Calculated properties

theta-TaN by DFT-r2SCAN → bulk modulus 361 GPa; vs experiment: bulk modulus = 369 GPa (powder, synchrotron XRD in a diamond anvil cell to 41 GPa)
ThCr₂Si₂ (I4/mmm) by DFT-r2SCAN → states at Fermi level with spin-orbit coupling 0.33 per eV per atom
TaNb2O6 (P21/c), (011) surface by DFT-r2SCAN → surface energy 1.41 J/m2
VAsO₂ (C2/m) by r²SCAN+U → elastic constant (C46) -8.4 GPa
Rb2LiYbCl6 (Fm-3m) by r²SCAN+rVV10 → nearest neighbours (Li–Cl) 2.52 Å, nearest neighbours (Yb–Cl) 2.57 Å, nearest neighbours (Rb–Cl) 3.60 Å
spinel ZnCo₂O₄ by RPBE (remark: the highest polar mode's) → TO phonon at Γ 591 cm⁻¹
Pt₃Sn (111)–monolayer ZrS₂ interface by r²SCAN+rVV10 → unrelaxed work of separation 1.05 J/m², spacing 2.42 Å, work function of the contact 5.21 eV, change of vacuum level on adding the sheet 0.0678 eV
Y₃Bi₂P (P3̄m1) by r²SCAN+rVV10 → shear modulus 42.2 GPa, Young's modulus 105 GPa, Poisson ratio 0.25, density 7.07 g/cm³, hydrostatic bulk modulus 69.6 GPa, universal anisotropy index 0.98
Mg₂AgGaS₄ (I4̄2m) by DFT-PBEsol → lowest optical phonon at the zone centre (negative if imaginary) 60.40 cm⁻¹, mean electronic relative permittivity 5.448, long-wavelength refractive index (mean over directions) 2.334, birefringence (extraordinary less ordinary index) -0.078
RbScTe₂ (R3̄m) by MS1 → hole mass (harmonic mean over directions) 0.342 m_e
Ca₂Pt₄Zn₃Ga (P4̄m2) by DFT-r2SCAN → width of hyperbolic range 0.00 eV, mean interband ε2 from 800 to 2500 nm 40
trigonal CaMg₂N₂ (0001)/orthorhombic RuAs₂ (010) stack by r²SCAN+rVV10 → work of separation 0.80 J/m², shortest distance across 2.68 Å, interface dipole -1.60 eV
Au₄ZnAl₂ (Pbam) by DFT-r2SCAN → reflectance (450 nm) 66 %, reflectance (550 nm) 62 %, reflectance (633 nm) 62 %, reflectance (650 nm) 63 %
Ag₅AuIn₄Sb₄ (P1̄) by vdW-DF-C09 (remark: doubtful: it includes the strain energy of another functional's geometry) → energy of mixing from Au3In2Sb2 and Ag3In2Sb2 in the C2/m structure -3.654 meV/atom
Sc₆Au₅Sn (Immm) by DFT-r2SCAN → interband ε2 (0.5 eV) 64, interband ε2 (0.75 eV) 24, interband ε2 (1 eV) 15, interband ε2 (1.25 eV) 12, interband ε2 (1.5 eV) 11, interband ε2 (2 eV) 10
CaInAlF6 (P312) by DFT-r2SCAN (remark: without LO-TO splitting) → top optical phonon 560 cm-1